First-principles data

Crystal; Symmetry; Case; Theory; Result; measured
Bi2InZn2; I4/mmm; -; PBEsol; "stiffness matrix element C33 53.83 GPa; stiffness matrix element C44 20.10 GPa; VRH Poisson's ratio 0.374; polycrystalline longitudinal elastic wave velocity v_l 2.489 km s⁻¹; polycrystalline shear wave velocity 1.117 km s⁻¹; Debye temperature Θ_D from the average sound velocity 128.0 K"; -
benitoite-type TiBaSi3O9; -; -; RPBE; "stiffness matrix element C33 194 GPa; stiffness matrix element C44 50.9 GPa; stiffness matrix element C66 55.3 GPa"; -
ZnPt2MgBa; I-4m2; -; PBEsol; "stiffness matrix element C33 127.0 GPa; stiffness matrix element C44 31.51 GPa; free-carrier plasma energy averaged over all directions 3.951 eV; bare in-plane plasma frequency ω_p,ab 3.898 eV; Drude plasma energy ħω_p along the c axis 4.055 eV; bulk resistivity × MFP, directional mean 19.92 10⁻¹⁶ Ω m²"; -
T2-MgAl2C2; P-3m1; -; r2SCAN; "stiffness matrix element C33 247.3 GPa; stiffness matrix element C44 93.27 GPa; VRH Poisson's ratio 0.215; polycrystalline longitudinal elastic wave velocity v_l 9.684 km s⁻¹; polycrystalline shear wave velocity 5.833 km s⁻¹; Debye temperature Θ_D from the average sound velocity 854.5 K"; -
Ga5Gd3O12; Ia-3d; -; rVV10; "stiffness matrix element C33 251 GPa; stiffness matrix element C44 78.4 GPa; stiffness matrix element C66 78.4 GPa"; C44 = 90.4 GPa (garnet)
W2Nb2O11; R-3m; -; rVV10; "stiffness matrix element C33 39.81 GPa; stiffness matrix element C44 18.69 GPa; VRH Poisson's ratio 0.300"; -
In2MgSiO6; R-3; -; PBEsol; "stiffness matrix element C33 270.4 GPa; stiffness matrix element C44 79.45 GPa; highest Γ-point phonon frequency of the simulation cell 720.2 cm-1; VRH Poisson's ratio 0.248; polycrystalline longitudinal elastic wave velocity v_l 6.725 km s⁻¹; polycrystalline shear wave velocity 3.894 km s⁻¹"; -
BiPdLa; F-43m; -; r²SCAN+D4; "stiffness matrix element C33 138 GPa; stiffness matrix element C44 30.6 GPa; stiffness matrix element C66 30.6 GPa"; -
ThSi2-type BaGe2; I41/amd; -; r2SCAN; "stiffness matrix element C33 99.70 GPa; stiffness matrix element C44 17.29 GPa; VRH Poisson's ratio 0.282; polycrystalline longitudinal elastic wave velocity v_l 3.666 km s⁻¹; polycrystalline shear wave velocity 2.020 km s⁻¹; Debye temperature Θ_D from the average sound velocity 220.3 K"; -
Au2HfMgSi2; P-6m2; -; PBEsol; "stiffness matrix element C33 168.8 GPa; stiffness matrix element C44 69.91 GPa; VRH Poisson's ratio 0.270; polycrystalline longitudinal elastic wave velocity v_l 4.559 km s⁻¹; polycrystalline shear wave velocity 2.558 km s⁻¹; Debye temperature Θ_D from the average sound velocity 329.3 K"; -
Mg3Pt2Ag; P4/mmm; -; PBEsol; "stiffness matrix element C33 114.7 GPa; stiffness matrix element C44 69.74 GPa; free-carrier plasma energy averaged over all directions 6.625 eV; bare in-plane plasma frequency ω_p,ab 6.146 eV; Drude plasma energy ħω_p along the c axis 7.493 eV; bulk resistivity × MFP, directional mean 12.05 10⁻¹⁶ Ω m²"; -
Ca2LuNi7P3; I-4m2; -; PBEsol; "stiffness matrix element C33 200.7 GPa; stiffness matrix element C44 66.32 GPa; VRH Poisson's ratio 0.316; polycrystalline longitudinal elastic wave velocity v_l 5.573 km s⁻¹; polycrystalline shear wave velocity 2.892 km s⁻¹; Debye temperature Θ_D from the average sound velocity 397.8 K"; -
ordered W2.5Mo0.5Al; P-4m2; -; HSE06; "stiffness matrix element C33 527.1 GPa; stiffness matrix element C44 131.9 GPa; VRH Poisson's ratio 0.258; polycrystalline longitudinal elastic wave velocity v_l 5.727 km s⁻¹; polycrystalline shear wave velocity 3.271 km s⁻¹; Debye temperature Θ_D from the average sound velocity 436.9 K"; -
Zr6CN5; P-3m1; -; PBEsol; "stiffness matrix element C33 438.0 GPa; stiffness matrix element C44 198.5 GPa; VRH Poisson's ratio 0.241; polycrystalline longitudinal elastic wave velocity v_l 8.142 km s⁻¹; polycrystalline shear wave velocity 4.757 km s⁻¹; Debye temperature Θ_D from the average sound velocity 686.9 K"; -
YAB (YAl3B4O12); -; -; r²SCAN+D3; "stiffness matrix element C33 280 GPa; stiffness matrix element C44 76.6 GPa; stiffness matrix element C66 104 GPa"; C33 = 270.9 GPa (295 K, ultrasonic pulse-echo), C44 = 74.9 GPa (295 K, ultrasonic pulse-echo)
LuLaCa4Ge2N2; P4/mmm; superlattice with 1/1 periodicity; PBEsol; "stiffness matrix element C33 174.2 GPa; stiffness matrix element C44 56.73 GPa; VRH Poisson's ratio 0.182; polycrystalline longitudinal elastic wave velocity v_l 5.478 km s⁻¹; polycrystalline shear wave velocity 3.416 km s⁻¹; Debye temperature Θ_D from the average sound velocity 404.0 K"; -
Cd2SiO4; I4/mmm; -; PBEsol; "stiffness matrix element C33 268.8 GPa; stiffness matrix element C44 68.51 GPa; VRH Poisson's ratio 0.331; polycrystalline longitudinal elastic wave velocity v_l 6.408 km s⁻¹; polycrystalline shear wave velocity 3.222 km s⁻¹; Debye temperature Θ_D from the average sound velocity 491.3 K"; -
CsCl-type AlRu; -; -; BLYP; "stiffness matrix element C33 286 GPa; stiffness matrix element C44 98.0 GPa; stiffness matrix element C66 98.0 GPa"; -
Fe3P; I-4; -; r2SCAN; "stiffness matrix element C33 286 GPa; stiffness matrix element C44 83.7 GPa; stiffness matrix element C66 109 GPa"; -
calcite-type CoCO3; -; -; PBE; "stiffness matrix element C33 143 GPa; stiffness matrix element C44 43.2 GPa; stiffness matrix element C66 58.3 GPa"; -
Nb; -; -; optB88-vdW; stiffness matrix element C33 240 GPa; -
ZnPtPd2; P4/mmm; -; PBEsol; "stiffness matrix element C33 251.9 GPa; stiffness matrix element C44 82.68 GPa; free-carrier plasma energy averaged over all directions 6.048 eV; bare in-plane plasma frequency ω_p,ab 5.915 eV; Drude plasma energy ħω_p along the c axis 6.305 eV; bulk resistivity × MFP, directional mean 6.570 10⁻¹⁶ Ω m²"; -
CuRb2Cl4; Cmce; -; optB86b-vdW; "stiffness matrix element C33 29.4 GPa; stiffness matrix element C44 14.4 GPa; stiffness matrix element C66 4.0 GPa"; -
olivine-type Al2BeO4; -; -; AM05; "stiffness matrix element C33 496 GPa; stiffness matrix element C44 138 GPa; stiffness matrix element C66 139 GPa"; -
Zr2TiMgC; P4/mmm; -; PBEsol; "stiffness matrix element C33 250.4 GPa; stiffness matrix element C44 82.45 GPa; free-carrier plasma energy averaged over all directions 3.597 eV; bare in-plane plasma frequency ω_p,ab 3.635 eV; Drude plasma energy ħω_p along the c axis 3.520 eV; bulk resistivity × MFP, directional mean 14.65 10⁻¹⁶ Ω m²"; -
Ca2NF; R-3m; -; PBEsol; "stiffness matrix element C33 113.7 GPa; stiffness matrix element C44 34.91 GPa; VRH Poisson's ratio 0.241; polycrystalline longitudinal elastic wave velocity v_l 6.559 km s⁻¹; polycrystalline shear wave velocity 3.831 km s⁻¹; Debye temperature Θ_D from the average sound velocity 512.3 K"; -
Y3Pt2CuAl3; P-62m; -; PBEsol; "stiffness matrix element C33 149.0 GPa; stiffness matrix element C44 69.41 GPa; VRH Poisson's ratio 0.317; polycrystalline longitudinal elastic wave velocity v_l 4.692 km s⁻¹; polycrystalline shear wave velocity 2.426 km s⁻¹; Debye temperature Θ_D from the average sound velocity 303.1 K"; -
ordered Hf0.5Zr0.5VGe; I4mm; -; PBEsol; "stiffness matrix element C33 314.8 GPa; stiffness matrix element C44 100.7 GPa; VRH Poisson's ratio 0.289"; -
monoclinic Cu2GeS3; -; -; vdW-DF2; "stiffness matrix element C33 99.5 GPa; stiffness matrix element C44 22.0 GPa; stiffness matrix element C66 31.4 GPa"; -
antigorite m = 17 (Mg48Si34O147H62); -; -; RPBE; "stiffness matrix element C33 178 GPa; stiffness matrix element C44 60.3 GPa; stiffness matrix element C66 12.3 GPa"; -
cubic MnTlCl3; -; -; optB88-vdW; "stiffness matrix element C33 65.7 GPa; stiffness matrix element C44 17.8 GPa; stiffness matrix element C66 17.8 GPa"; -
ordered Mg0.5Zn1.5LaAl2; P-4m2; -; HSE06; "stiffness matrix element C33 111.1 GPa; stiffness matrix element C44 59.80 GPa; VRH Poisson's ratio 0.205; polycrystalline longitudinal elastic wave velocity v_l 5.289 km s⁻¹; polycrystalline shear wave velocity 3.221 km s⁻¹; Debye temperature Θ_D from the average sound velocity 383.8 K"; -